r²SCAN+rVV10 shifted to the HSE06 gap gives Cs₄ZnH₆ (space group Cm, #8) a RI (long-wavelength limit) of 1.73, an optical permittivity ε_opt of 3.00, a real refractive index (589 nm) of 1.78, a long-wavelength refractive-index anisotropy of 0.025, a double refraction for 589 nm light of 0.035 and a νd of 18.

r²SCAN+rVV10 gives BaAgScTe₃ (space group Cmcm, #63) a specific heat at constant volume at 298 K of 0.217 J/(g K).

CAM-B3LYP predicts that DyVO4 (space group I41/amd) (on the r2SCAN structure) (remark: 4f levels left out) has a calculated minimum direct energy gap of 7.63 eV. In experiments on it, the band gap is 3.65 eV (powder, diffuse reflectance).

r²SCAN+rVV10 predicts that Fm-3m ZrB12(100) on P4/mmm TiAl(001) has a work of separation (WoS) of 5.74 J/m2, a shortest distance across the interface of 2.06 Å and a contact potential difference V_CPD of -0.0415 eV.

DFT (r2SCAN) predicts that a neutral vacancy on the Pt sublattice in B19 TiPt (space group Pmma, #51) (Pt-rich growth conditions) (remark: Another defect let the crystal relax to a form that is 4 meV per atom lower, so the crystal may be unstable, though in a metal so small a gain may come from the sampling of k-points) has a formation energy before geometry optimization of 3.50 eV.

r²SCAN with HSE06 band edges gives Zr on C's site in Si2(CN2)N2 (space group Aea2) (remark: further charges may be stable) a (+1/+2) CTL above the VBM of 0.43 eV, a (+1/+2) CTL below the CBM of 5.35 eV, a (0/+1) CTL above the VBM of 1.90 eV and a (0/+1) CTL below the CBM of 3.88 eV.

DFT (PBEsol) gives Ba2Pt6Si (space group C2/m) a bulk modulus B0 of 135 GPa.

vdW-DF2 predicts that Y₃Al₅O₁₂ garnet has a calculated minimum direct energy gap of 4.55 eV. Experimentally, Y3Al5O12 (Ia-3d) has a band gap of 8.0 eV.